Within r²SCAN, CdNaP [P63/mmc] is found to have an electronic permittivity of 9.85.

La4O5Cl2 [R-3m] was studied in r2SCAN, of the electrons alone, at long wavelengths, where its birefringence equals 0.105 and its refractive index equals 1.955.

Within PBE0, ordered ZnSe0.5S0.5 [Pmn21] is found to have a theoretical band gap of 3.52 eV.

Within LDA, Zn2CaN2 [P-3m1] is found to have a theoretical smallest direct gap of 1.104 eV. When it is measured, the band gap is 1.9 eV (crystalline Zn2CaN2, powder, 300 K, optical absorption).

BiAuK2Rb2 [P-6m2] was studied in r2SCAN+rVV10, where its formation energy equals -0.38 eV/atom.

Within PBEsol, zincblende boron phosphide is found to have a mean lattice thermal conductivity at 300 K of 503.8 W/(m K) and a mean lattice thermal conductivity at 300 K with a single isotope of each element of 563.7 W/(m K). As measured, it has a thermal conductivity of 4.6 W/(cm K) (zincblende).

Within linear response in PBEsol, PtNa2H3 [Immm] is found to have an electron-phonon coupling λ of 0.33.

Heusler LiAg2Sn [Fm-3m] was studied in r²SCAN, where its volume equals 18.2 Å³/atom. When it is measured, the volume is 17.90 Å³/atom (293 K, diffraction).

Within PBE, PbGaTi6 [P-6m2] is found to have a shear modulus of 26 GPa and a Young's modulus of 72 GPa.

RhPd2H5 [I-4m2] was studied in PBEsol, where its volume equals 7.4 Å³/atom.

Within r2SCAN+rVV10, BeZrTe [I4/mmm] is found to have a volume of 20.0 Å³/atom.

Within HSE06, ordered Ga0.5Al0.5As [P-4m2] is found to have a theoretical band gap of 1.97 eV.

Ta2NbCN2 [P3m1] was studied in PET-OMat-S (machine-learned potential), where its volume equals 11.2 Å³/atom.

The (110) surface of Y2AsSe [P4/mmm] was studied in r2SCAN+rVV10, where its surface energy equals 0.83 J/m2.

Within r²SCAN, Sc2NiSi2 [P4/mbm] is found to have a density of 4.28 g/cm³, an energy above competing phases of 82 meV/atom, a cohesive energy of 5.22 eV/atom and a states at Fermi level of 0.41 per eV per atom.

Within HSE06, RbLuO2 [R-3m] is found to have a net magnetic moment of 0.00 μB/atom.

MgZnO2 [R-3m] was studied in r²SCAN, where its formation energy equals -2.25 eV/atom.

Ni3ScH [Pm-3m] was studied in r2SCAN+rVV10, where its net magnetic moment equals 0.00 μB/atom.

Within WC, PtTiSi2 [Pmn21] is found to have a density of states within about 0.4 eV of the Fermi level of 0.404 states/eV per atom.

CuLaBa2Se4 [Cmc21] was studied in r2SCAN+rVV10, where its volume equals 29.9 Å³/atom.

Al2Mn3KCsO9 [Cmcm] was studied in r2SCAN+U, where its density equals 4.26 g/cm³.

sodium tetrafluoroberyllate (Na2BeF4) [P-3m1] was studied in r²SCAN, where its density equals 2.66 g/cm³, its energy above competing phases equals 49 meV/atom and its cohesive energy equals 4.55 eV/atom. Experiment gives Na2BeF4 (Pnma) a density of 2.47 g/cm³.

SnScSe2Br [Pnma] was studied in PBE, where its net magnetic moment equals 0.00 μB/atom.

Within HSE06@PBE, vacancy-ordered double perovskite cesium tellurium bromide is found to have a theoretical smallest direct gap of 2.936 eV.

Within r²SCAN, hexagonal Laves phase Os2Ce is found to have a volume of 18.2 Å³/atom.

Within r²SCAN, AlGaNa2Si2O8 [P-4] is found to have a static dielectric constant of 5.7.

Within DD-r2SCANH with spin-orbit coupling, cesium tetraiodogallate (CsGaI4) [I-4] is found to have an excess of the least direct gap over the band gap by DD-r2SCANH of 0.43 eV.

Within r²SCAN, Cr2La3N6 [I4/mmm] (non-spin-polarized) is found to have a density of 6.82 g/cm³, a cohesive energy of 5.47 eV/atom and a states at Fermi level of 0.62 per eV per atom.

Within r2SCAN, a solid solution of 25% Ge in Si grown at 900 °C and containing 10^19.85 Ga dopant atoms per cm³ (remark: an upper limit) is found to have a log10 of the compensating charge per cm³ of 12.

Al4Y3C5 [P63/mmc] was studied in r²SCAN, where its net magnetic moment equals 0.06 μB/atom.

Ni3O4 [Fd-3m] was studied in PBE, where its density equals 5.87 g/cm³, its energy above competing phases equals -15 meV/atom, its cohesive energy equals 4.63 eV/atom and its states at Fermi level equals 0.55 per eV per atom.

Within r²SCAN, Cu5Ba2Li4 [R-3m] is found to have a cohesive energy of 2.69 eV/atom.